First-principles data

When LaPt2 (Fd-3m) is measured, the Sommerfeld coefficient is 1.17 mJ/(mol K²) (low-temperature heat capacity). With PBEsol with the coupling to phonons, with spin-orbit coupling, we obtain for C15 LaPt2 [Fd-3m] a Sommerfeld coefficient γ, with spin-orbit coupling of 3.07 mJ/(mol K²). In the lab, LiBi (P4/mmm) shows a Sommerfeld coefficient of 2.9 mJ/(mol K²) (at a low temperature, from the heat capacity, on a single crystal). Calculations on LiBi [P4/mmm] with PBEsol with the coupling to phonons, with spin-orbit coupling yield a Sommerfeld coefficient γ, with spin-orbit coupling of 2.48 mJ/(mol K²).